Calculated properties

Compound; Space group; Case; Method; Remark; Result; experiment
Sn₂MnTl₃Se₆; #12; 119Sn Mössbauer spectrum; r2SCAN+rVV10; -; "isomer shift against CaSnO3 or SnO2 (Sn) 2.12 mm/s; quadrupole splitting (Sn) -0.10 mm/s; field gradient Vzz (Sn) 1.22 ×10²¹ V/m²; field gradient's asymmetry (Sn) 0.15"; -
TiTaMo; Cm; -; r2SCAN; -; "permittivity at 633 nm (ε1) -1.2; permittivity at 633 nm (ε2) 23"; -
ScAc₃P₂N₆; #164; -; r2SCAN shifted to the HSE06 gap; -; "refractive index at long wavelengths 2.64; electronic permittivity 6.95; refractive index at 589 nm 2.97; birefringence at long wavelengths 0.038; birefringence at 589 nm 0.024; onset of direct absorption at 1 per μm 2.10 eV"; -
B₄₆C₁₃; #1; -; HSE06; -; calculated band gap 3.69 eV; -
Al₈SiCN₄S₂; #38; uniaxially strained by -4.5% along [100]; PBEsol; -; calculated band gap 0.00 eV; -
Pt₂HfLaGe₂; #164; -; HSE06; -; formation energy -1.17 eV per atom; -
AgGaTe2; I-42d; -; the study of doping limits (r2SCAN+rVV10, against HSE06's band edges); -; "n-type doping limit below the conduction-band bottom 0.53 eV; p-type doping limit above the valence-band top -0.29 eV; higher doping limit 0.53 eV"; -
Au₂AgGeSe₄; #23; -; r2SCAN+rVV10; -; "wavelength (dip in reflectance) 410 nm; reflectance (dip in reflectance) 26 %"; -
inverse perovskite Ba₃GeO; #62; -; Boltzmann equation in r2SCAN; -; "share of the lattice thermal conductivity that is tunnelling between modes at 300 K by the Boltzmann equation in r2SCAN 22.21 %; ratio of the lattice thermal conductivity in r2SCAN at 300 K in the best direction to that in the worst 1.09; lattice thermal conductivity in r2SCAN at 300 K in the worst direction 1.05 W/(m K); mean width of the phonons, as a share of their frequency, in r2SCAN at 300 K 5.5 %; mean lattice thermal conductivity at 300 K by the Boltzmann equation in r2SCAN 1.11 W/(m K)"; thermal conductivity 0.77 W/(m K) (polycrystal, 80.4% dense, 300 K, less the electrons' part, laser flash)
RhCo3Zn4; P4/mmm; -; HSE06; doubtful: the cell isn't fully relaxed; volume 13.5 Å³ per atom; -
HfS2; P63mc; -; LDA; -; volume 21.2 Å³ per atom; -
GaTi₂C MAX phase; #194; -; r2SCAN; -; bulk modulus 151 GPa; -